Calculated properties

Q: What does r2SCAN give for YbRh6As4 (P-6m2)?
A: The heat of formation is -0.7 eV per atom.

Task: estimate the r2SCAN result for intermetallic Li₂ZnSn (Fm3̄m).
Answer: heat of formation -0.3 eV per atom

Task: estimate the HSE06 result for CdZn₆S₇ (cadmium zinc sulfide) (R3m) (remark: doubtful: it includes the strain energy of another functional's geometry).
Answer: heat of formation -0.9 eV per atom

Q: What does r2SCAN give for intermetallic Mg₆AgZn (I4/mmm)?
A: The heat of formation is -0.1 eV per atom.

Q: What does r2SCAN give for intermetallic La₄Au₃Ga (Pmm2)?
A: The heat of formation is -0.8 eV per atom.

Task: estimate the r2SCAN result for La₃RhSi₂ (lanthanum rhodium silicide) (Pnma).
Answer: heat of formation -0.9 eV per atom

Q: What does PET-MAD-S 1.6+D3(BJ) (machine-learned potential) give for Ba₂AgSb (barium silver antimonide) (R3m)?
A: The heat of formation is -0.7 eV per atom.

Task: estimate the r2SCAN+U result for Li3CoFeO5 (C2/m).
Answer: heat of formation -1.8 eV per atom

Task: estimate the r2SCAN result for intermetallic Zr₄FePd (P4/mcc).
Answer: heat of formation -0.2 eV per atom

Q: What does r2SCAN give for intermetallic HfNi₂Pt (Cmcm)?
A: The heat of formation is -0.7 eV per atom.

Q: What does r2SCAN give for Sc₈Mn₃SnN₂ (scandium manganese tin nitride) (Amm2)?
A: The heat of formation is -0.6 eV per atom.

Q: What does PBEsol give for Ba2MgB2O6 (R-3m)?
A: The heat of formation is -2.9 eV per atom.

Task: estimate the PBEsol result for VSi2 (Fddd).
Answer: heat of formation -0.6 eV per atom
Experimentally, VSi2 (hexagonal, P6222) has a formation enthalpy of -125.6 kJ/mol.

Task: estimate the r2SCAN+rVV10 result for C₇H₃NO₆U (P2₁2₁2₁).
Answer: heat of formation -1.0 eV per atom

Task: estimate the r2SCAN+rVV10 result for ClO₂F (Cc).
Answer: heat of formation -0.3 eV per atom

Task: estimate the AM05 result for Cs₄OI₂ (I4/mmm).
Answer: heat of formation -1.6 eV per atom

Task: estimate the r2SCAN result for LaPtAuIn2 (P4/nmm).
Answer: heat of formation -0.8 eV per atom

Task: estimate the r2SCAN result for HfAuIn (I4/mmm).
Answer: heat of formation -0.4 eV per atom

Task: estimate the r2SCAN result for Heusler TiMnCo₂.
Answer: heat of formation -0.4 eV per atom

Q: What does r2SCAN+rVV10 give for K2Th2S5 (Cmce)?
A: The heat of formation is -2.1 eV per atom.

Q: What does vdW-DF-cx give for 3R-CuCrO₂?
A: The heat of formation is -1.5 eV per atom.
In the lab, it shows a formation enthalpy of -670.8 kJ/mol, or -1.738 eV/atom (delafossite 3R, powder, 298 K, third-law analysis of literature emf data with measured heat capacity).

Task: estimate the MS2 result for Ti₃TaN (titanium tantalum nitride) (Pm3̄m) (remark: doubtful: it includes the strain energy of another functional's geometry).
Answer: heat of formation -0.8 eV per atom

Q: What does r2SCAN give for NaCaOF (P4/mmm)?
A: The heat of formation is -2.8 eV per atom.

Task: estimate the PBEsol result for Rb₃Ta₂AsS₁₁ (Cc).
Answer: heat of formation -0.9 eV per atom

Q: What does HSE06 give for Ba2HfSe4 (I4/mmm)?
A: The heat of formation is -2.0 eV per atom.

Q: What does r2SCAN give for intermetallic MnCoGa₂ (Pnma)?
A: The heat of formation is -0.1 eV per atom.

Q: What does PET-MAD-S 1.6 (machine-learned potential) give for ordered Sn₀.₂₅Ge₀.₇₅Te₂ (P4̄) (remark: doubtful: it relaxed to a cell whose proportions differ from the given one's by over 8%)?
A: The heat of formation is -0.1 eV per atom.

Task: estimate the PBE0 result for beta-GaS (P6₃/mmc).
Answer: heat of formation -0.8 eV per atom
In experiments on GaS (P63/mmc), the formation enthalpy is -209.3 kJ/mol, or -1.085 eV/atom (298 K).

Q: What does r2SCAN+rVV10 give for TaGaOBr₃Cl (P1) (remark: doubtful: it includes the strain energy of another functional's geometry)?
A: The heat of formation is -1.6 eV per atom.

Q: What does r2SCAN+rVV10 give for BaZn₃O₄ (barium zinc oxide) (P2₁/m)?
A: The heat of formation is -1.9 eV per atom.

Q: What does r2SCAN+rVV10 give for AlAsO₄ (I4̄)?
A: The heat of formation is -2.2 eV per atom.
When AlAsO4 (P3121) is measured, the formation enthalpy is -1431.1 kJ/mol, or -2.4721 eV/atom (298.15 K).

Q: What does r2SCAN+rVV10 give for C₁₃H₂₂O₃ (P2₁)?
A: The heat of formation is -0.3 eV per atom.